FeSb2O4 (P42/mbc): theory against experiment

Lattice constant a: expt.: 8.59 Å (schafarzikite, natural mineral); 8.61 Å (schafarzikite) | calculated: DFT-r2SCAN 8.658 Å; r2SCAN+U 8.694 Å; r2SCAN0 8.645 Å; r2SCAN+rVV10 8.578 Å; B3LYP 8.862 Å; LAK 8.789 Å; HSEsol 8.567 Å; r2SCAN+D4 8.601 Å; vdW-DF-cx 8.47 Å; PBE0 8.704 Å; DFT-HSE06 8.712 Å; vdW-DF3-opt2 8.529 Å; vdW-DF2 8.891 Å; DFT-PBE 8.702 Å
Highest zone-center phonon (calculated without LO-TO splitting): expt.: 709 cm⁻¹ (polarised Raman) | calculated: revPBE 669 cm⁻¹; vdW-DF-cx 632 cm⁻¹; r2SCAN+rVV10 700 cm⁻¹; rVV10 612 cm⁻¹; vdW-DF2 632 cm⁻¹; DFT-PBEsol 659 cm⁻¹; DFT-PBE 677 cm⁻¹; PBE+U 684 cm⁻¹; PET-OMat, harmonic, on a structure that the potential relaxed and DFT didn't 696 cm⁻¹; RPBE 666 cm⁻¹; r2SCAN+U 731 cm⁻¹; DFT-r2SCAN 712 cm⁻¹; MS2 655 cm⁻¹; DFT (LDA) 637 cm⁻¹
Lattice constant c: expt.: 5.913 Å (schafarzikite, single crystal, X-ray diffraction); 5.91 Å (schafarzikite, single crystal); 5.923 Å (schafarzikite, synthetic); 5.917 Å (tetragonal) | calculated: DFT-r2SCAN 5.882 Å; B3LYP 6.019 Å; LAK 5.976 Å; DFT-HSE06 5.921 Å; r2SCAN+rVV10 5.847 Å; r2SCANh 5.876 Å; PBE0 5.919 Å; rVV10 5.959 Å; BLYP 6.075 Å; r2SCAN+U 5.916 Å; PBE+U 6.042 Å; vdW-DF2 6.125 Å; r2SCAN0 5.859 Å; DFT-PBE 5.928 Å